Computed values

According to PBE0, trigonal silver fulminate (AgNCO) (space group R-3) (at 4 GPa) has a theoretical minimum direct band gap of 5.137 eV.
According to TPSSh, Ba3NF3 (space group Pm-3m) has a theoretical minimum direct band gap of 1.441 eV.
According to WC, BaZrO3 (space group I4/mcm) (+6.75% shear strain between [100] and [001]) has a theoretical minimum direct band gap of 2.886 eV. Experimentally, unstrained BaZrO3 (cubic perovskite, Pm-3m) has a smallest direct gap of 5.3 eV (Gamma-Gamma).
According to GGA-PBEsol, CsSrInCl6 (space group P312) has a theoretical minimum direct band gap of 3.900 eV.
At the HSE level, K2NaTa3O9 (space group P-3m1) shows a theoretical minimum direct band gap of 3.790 eV.
According to HSE, cesium silver gold selenide (CsAgAu$_2$Se$_2$) (space group C2/m, no. 12) (+1.6% biaxial strain in the (001) plane) has a theoretical minimum direct band gap of 2.996 eV, a directionally averaged hole effective mass (harmonic mean) of 0.573 m₀, an E$_{strained}$ − E$_{unstrained}$ of 0.909 meV per atom and an average in-plane stress (σ$_{xx}$ + σ$_{yy}$)/2 (tensile > 0) of 0.210 GPa.
At the GW (G0W0@PBE) level, Mg$_5$S$_3$Se$_2$ (space group Immm, no. 71) shows a theoretical minimum direct band gap of 3.201 eV.
According to HSE, Mg2BiSbN4 (space group Pmn21) has a theoretical minimum direct band gap of 2.304 eV.
According to r²SCAN0, Pb$_4$STe$_3$ (space group C2/m, no. 12) has a theoretical minimum direct band gap of 1.919 eV.
At the TASK level, cesium indium telluride (CsInTe$_2$) (space group Ama2, no. 40) shows a theoretical minimum direct band gap of 2.451 eV.
At the GW (G0W0@HSE06) level, Rb3AlF6 (space group I4/mmm) shows a theoretical minimum direct band gap of 9.813 eV.
According to r²SCAN+SOC, Rb2KAt3 (space group P-3m1) has a theoretical minimum direct band gap of 2.712 eV.
According to HSE, Ag$_2$CdSTe (space group P3m1, no. 156) has a theoretical minimum direct band gap of 0.632 eV.
According to HSE, tin hafnium oxide (Sn$_2$HfO$_4$) (space group P4$_2$/mbc, no. 135) has a theoretical minimum direct band gap of 2.718 eV, a shear modulus (VRH average) of 22.25 GPa, a Young's modulus (Voigt–Reuss–Hill average) of 59.67 GPa, a stiffness matrix element C11 of 70.71 GPa, a stiffness matrix element C12 of 64.38 GPa and a stiffness matrix element C13 of 31.69 GPa.
At the GLLB-SC level, S$_2$Se$_2$SnZr (space group P3m1, no. 156) shows a theoretical minimum direct band gap of 2.006 eV.
At the r²SCAN0 level, BGa$_3$Sb$_4$ (space group P-4m2, no. 115) shows a theoretical minimum direct band gap of 1.225 eV.
According to HSEsol, Sr2AuSbO6 (space group C2/m) has a theoretical minimum direct band gap of 3.463 eV and a directionally averaged hole effective mass (harmonic mean) of 2.891 m₀.
According to HSE, Cd$_2$SeTe$_2$Zn (space group I-4m2, no. 119) (+3.6% shear strain between [001] and [100]) has a theoretical minimum direct band gap of 1.427 eV, an E$_{strained}$ − E$_{unstrained}$ of 3.076 meV per atom and a τ of 0.881 GPa.
At the HSE level, TlMgInI2Br4 (space group C2) shows a theoretical minimum direct band gap of 3.250 eV and a directionally averaged hole effective mass (harmonic mean) of 0.839 m₀.
At the HSE level, BeHg$_4$S$_2$Se$_4$Zn (space group Cm, no. 8) shows a theoretical minimum direct band gap of 1.037 eV.
At the HSE level, potassium magnesium tin sulfide (K$_2$MgSnS$_4$) (space group I-42m, no. 121) shows a theoretical minimum direct band gap of 3.622 eV and a directionally averaged hole effective mass (harmonic mean) of 1.004 m₀.
According to HSE, SrIn2O4 (space group Pnma) has a theoretical minimum direct band gap of 3.551 eV. In the lab, SrIn2O4 (Pnma) shows a band gap of 3.6 eV (tunnel structure).
At the HSE06+D3 level, Xe (space group P6$_3$/mmc, no. 194) shows a theoretical minimum direct band gap of 7.382 eV and a directionally averaged hole effective mass (harmonic mean) of 2.220 m₀. Experimentally, Xe (Fm-3m) has a band gap of 9.28 eV (experimental value quoted from Haensel et al.).
At the r²SCAN level, S$_3$Se$_3$SnW$_2$ (space group Cm, no. 8) shows a theoretical minimum direct band gap of 0.589 eV.